{"formula": "PbO", "sg": "P4/nmm", "case": "Rh substituting for Pb, 1 in 16", "xc": "rVV10", "cell length a [angstrom]": 4.083, "lattice parameter c [angstrom]": 4.914, "mean distance between the dopant and its 4 nearest neighbours [angstrom]": 2.031, "per-atom volume change ΔV/V0 [%]": -1.485}
{"formula": "C4H2N2Se4", "sg": "P21/c", "case": "at 4.5 GPa", "xc": "rVV10", "cell length a [angstrom]": 4.087, "lattice parameter b [angstrom]": 11.56, "lattice parameter c [angstrom]": 6.987, "crystallographic density Dx [g/cm³]": 4.070, "avg. NN distance rNN [angstrom]": 1.424, "mean first-shell distance ⟨R⟩ for the Se site [angstrom]": 1.869}
{"formula": "Zn2Sn2AsSb3", "sg": "C2", "case": "Te(Sb) (site 1 of 2), 1 out of 12", "xc": "r2SCAN", "cell length a [angstrom]": 13.86, "lattice parameter b [angstrom]": 6.241, "lattice parameter c [angstrom]": 6.237, "mean distance between the dopant and its 4 nearest neighbours [angstrom]": 2.849, "per-atom volume change ΔV/V0 [%]": 1.108}
{"formula": "MgGa2S4", "sg": "C2/c", "xc": "r2SCAN", "cell length a [angstrom]": 12.861, "lattice parameter b [angstrom]": 22.630, "lattice parameter c [angstrom]": 6.411, "lattice angle β [deg]": 108.52}
{"formula": "Y6CoSn2", "sg": "P31m", "case": "Cd substituting for Sn, 1 in 6", "xc": "r2SCAN", "cell length a [angstrom]": 8.487, "lattice parameter c [angstrom]": 3.923, "mean distance between the dopant and its 9 nearest neighbours [angstrom]": 3.296, "per-atom volume change ΔV/V0 [%]": -0.052}
{"formula": "hexagonal TiB2", "case": "Pb(Ti), 1 out of 8", "xc": "r2SCAN", "cell length a [angstrom]": 3.035, "lattice parameter c [angstrom]": 3.415, "mean distance between the dopant and its 12 nearest neighbours [angstrom]": 2.561, "per-atom volume change ΔV/V0 [%]": 6.714}
{"formula": "Ga2InPAs2", "sg": "P3m1", "case": "biaxially strained by +1.5% in the (0001) plane", "xc": "HSE06", "cell length a [angstrom]": 4.126, "lattice parameter c [angstrom]": 19.84, "crystallographic density Dx [g/cm³]": 4.938, "avg. NN distance rNN [angstrom]": 2.461, "minimum first-shell coordination distance d_min of As [angstrom]": 2.462, "maximum first-shell As–neighbour separation r_max [angstrom]": 2.635}
{"formula": "3R-TaS2", "xc": "r2SCAN+D3(BJ)", "cell length a [angstrom]": 3.319, "lattice parameter c [angstrom]": 18.32, "crystallographic density Dx [g/cm³]": 6.985, "avg. NN distance rNN [angstrom]": 2.466, "minimum first-shell coordination distance d_min of S [angstrom]": 2.465, "maximum first-shell S–neighbour separation r_max [angstrom]": 2.467, "measured": "a = 3.32, c = 17.94 Å (3-layer polytype, powder X-ray diffraction); TaS2 (phase not stated): density 6.9 g/cm³"}
{"formula": "Ga4Se3S5", "sg": "P1", "case": "-2.4% biaxial strain in the (001) plane", "xc": "r2SCAN", "cell length a [angstrom]": 6.353, "lattice parameter b [angstrom]": 7.152, "lattice parameter c [angstrom]": 7.538, "crystallographic density Dx [g/cm³]": 3.944, "avg. NN distance rNN [angstrom]": 2.263, "minimum first-shell coordination distance d_min of Ga [angstrom]": 2.186}
{"formula": "Hg2ZnSeTe2", "sg": "Imm2", "xc": "r2SCAN", "cell length a [angstrom]": 4.414, "lattice parameter b [angstrom]": 4.452, "lattice parameter c [angstrom]": 18.91, "crystallographic density Dx [g/cm³]": 7.158, "avg. NN distance rNN [angstrom]": 2.676, "minimum first-shell coordination distance d_min of Se [angstrom]": 2.533}
{"formula": "gamma-Nb4N3", "sg": "I4/mmm", "case": "P(N) (site 2 of 2), 1 out of 15", "xc": "r2SCAN", "cell length a [angstrom]": 4.436, "lattice parameter c [angstrom]": 8.729, "mean distance between the dopant and its 6 nearest neighbours [angstrom]": 2.375, "per-atom volume change ΔV/V0 [%]": 3.191}
{"formula": "Pd2Al", "sg": "Pnma", "xc": "HSE06", "cell length a [angstrom]": 5.463, "lattice parameter b [angstrom]": 4.037, "lattice parameter c [angstrom]": 7.810}
{"formula": "GaAl4N5", "sg": "Immm", "case": "at 9 GPa", "xc": "r2SCAN", "cell length a [angstrom]": 2.851, "lattice parameter b [angstrom]": 4.033, "lattice parameter c [angstrom]": 14.27, "crystallographic density Dx [g/cm³]": 5.014, "avg. NN distance rNN [angstrom]": 1.999, "minimum first-shell coordination distance d_min of Ga [angstrom]": 2.016}
{"formula": "Ge2Sb2Se5", "sg": "P-3m1", "case": "under uniaxial strain of +1% in the [1-100] direction", "xc": "rev-vdW-DF2", "cell length a [angstrom]": 4.036, "lattice parameter c [angstrom]": 32.59, "crystallographic density Dx [g/cm³]": 5.695, "avg. NN distance rNN [angstrom]": 2.774, "minimum first-shell coordination distance d_min of Ge [angstrom]": 2.646, "maximum first-shell Ge–neighbour separation r_max [angstrom]": 2.839}
{"formula": "post-perovskite MgGeO3", "sg": "Cmcm", "xc": "r2SCAN", "cell length a [angstrom]": 2.809, "lattice parameter b [angstrom]": 9.342, "lattice parameter c [angstrom]": 6.931, "crystallographic density Dx [g/cm³]": 5.292, "avg. NN distance rNN [angstrom]": 1.929, "minimum first-shell coordination distance d_min of Ge [angstrom]": 1.899, "measured": "MgGeO3 (ilmenite, R-3): density 4.97 g/cm³"}
{"formula": "CoPdNi4", "sg": "P3m1", "xc": "r2SCAN", "cell length a [angstrom]": 2.540, "lattice parameter c [angstrom]": 12.29, "crystallographic density Dx [g/cm³]": 9.674, "avg. NN distance rNN [angstrom]": 2.461, "minimum first-shell coordination distance d_min of Pd [angstrom]": 2.540, "maximum first-shell Pd–neighbour separation r_max [angstrom]": 2.655}
{"formula": "BaO", "sg": "P42/mnm", "xc": "r2SCAN", "cell length a [angstrom]": 6.979, "lattice parameter c [angstrom]": 4.447}
{"formula": "MgSn2ZnO4", "sg": "Pm", "xc": "r2SCAN+D3(BJ)", "cell length a [angstrom]": 4.094, "lattice parameter b [angstrom]": 4.028, "lattice parameter c [angstrom]": 6.917}
{"formula": "Hf2FePtSb2", "sg": "I-42d", "xc": "HSE06", "cell length a [angstrom]": 6.201, "lattice parameter c [angstrom]": 12.27, "crystallographic density Dx [g/cm³]": 11.99, "avg. NN distance rNN [angstrom]": 2.638, "minimum first-shell coordination distance d_min of Hf [angstrom]": 2.630, "maximum first-shell Hf–neighbour separation r_max [angstrom]": 3.288}
{"formula": "elpasolite Cs2AgSbCl6", "xc": "PBE0", "cell length a [angstrom]": 10.792, "measured": "a = 10.713 Å (powder X-ray diffraction)"}
{"formula": "Fr2MnCl4", "sg": "I4/mmm", "case": "Te(Cl) (next to 1 Mn), 1 out of 16", "xc": "HSE06", "cell length a [angstrom]": 5.268, "lattice parameter c [angstrom]": 17.59, "mean distance between the dopant and the closest atom [angstrom]": 2.806, "per-atom volume change ΔV/V0 [%]": 3.280}
{"formula": "Co5Cu", "sg": "Pmn21", "case": "Fe(Co) (next to 10 Co and 2 Cu), doped with 10% iron", "xc": "PBEsol", "cell length a [angstrom]": 2.472, "lattice parameter b [angstrom]": 12.06, "lattice parameter c [angstrom]": 4.268, "mean distance between the dopant and its 12 nearest neighbours [angstrom]": 2.475, "per-atom volume change ΔV/V0 [%]": 0.621}
{"formula": "VGaO2", "case": "(11-20) slab, roughly 8 angstroms thick, using the ordered phase's crystallographic axes", "xc": "PBEsol", "cell length a [angstrom]": 4.776, "lattice parameter b [angstrom]": 6.706, "avg. NN distance rNN [angstrom]": 1.950, "distance between the outermost atomic planes [angstrom]": 7.023}
{"formula": "4H-NbSe2", "xc": "r2SCAN+D3(BJ)", "cell length a [angstrom]": 3.460, "lattice parameter c [angstrom]": 25.31, "crystallographic density Dx [g/cm³]": 6.351, "avg. NN distance rNN [angstrom]": 2.596, "measured": "a = 3.449, c = 25.19 Å (layered hexagonal), density 6.28 g/cm³ (layered hexagonal)"}
{"formula": "IrAl3", "sg": "P63/mmc", "case": "As substituting for Ir, 5.56% As", "xc": "r2SCAN", "cell length a [angstrom]": 4.262, "lattice parameter c [angstrom]": 7.834, "mean distance between the dopant and its 11 nearest neighbours [angstrom]": 2.850, "per-atom volume change ΔV/V0 [%]": 0.746}
{"formula": "CeCo3B2", "sg": "P6/mmm", "xc": "AM05", "cell length a [angstrom]": 4.969, "lattice parameter c [angstrom]": 2.981, "measured": "a = 5.058 Å (298 K)"}
{"formula": "MgGaAlO4", "sg": "C2/m", "case": "Cd(Ga), 1 out of 6", "xc": "r2SCAN", "cell length a [angstrom]": 9.426, "lattice parameter b [angstrom]": 2.852, "lattice parameter c [angstrom]": 9.559, "mean distance between the dopant and its 6 nearest neighbours [angstrom]": 2.171, "per-atom volume change ΔV/V0 [%]": 2.550}
{"formula": "PdCu2In", "sg": "P4/mmm", "case": "Fe(Cu), 1 out of 16", "xc": "r2SCAN", "cell length a [angstrom]": 3.893, "lattice parameter c [angstrom]": 3.850, "mean distance between the dopant and its 12 nearest neighbours [angstrom]": 2.749, "per-atom volume change ΔV/V0 [%]": 0.218}
{"formula": "lithium niobate-type MgTiO3", "case": "Pt(Ti), 1 out of 8", "xc": "r2SCAN", "cell length a [angstrom]": 5.079, "lattice parameter c [angstrom]": 13.73, "mean distance between the dopant and its 3 nearest neighbours [angstrom]": 2.015, "per-atom volume change ΔV/V0 [%]": 0.362}
{"formula": "Zr2SnC MAX phase", "xc": "PBE", "cell length a [angstrom]": 3.373, "lattice parameter c [angstrom]": 14.748, "measured": "a = 3.35, c = 14.57 Å (MAX phase)"}
{"formula": "Pb2CdSnSe2S2", "sg": "Pm", "case": "biaxially strained by +1.6% in the (100) plane", "xc": "r2SCAN", "cell length a [angstrom]": 7.186, "lattice parameter b [angstrom]": 4.251, "lattice parameter c [angstrom]": 20.69, "crystallographic density Dx [g/cm³]": 6.838, "avg. NN distance rNN [angstrom]": 2.839, "minimum first-shell coordination distance d_min of Pb [angstrom]": 2.893}
{"formula": "LaTiNO2", "sg": "I212121", "case": "+2% biaxial strain in the (001) plane", "xc": "r2SCAN", "cell length a [angstrom]": 5.728, "lattice parameter b [angstrom]": 5.744, "lattice parameter c [angstrom]": 7.684, "crystallographic density Dx [g/cm³]": 6.116, "avg. NN distance rNN [angstrom]": 2.104, "minimum first-shell coordination distance d_min of N [angstrom]": 1.959}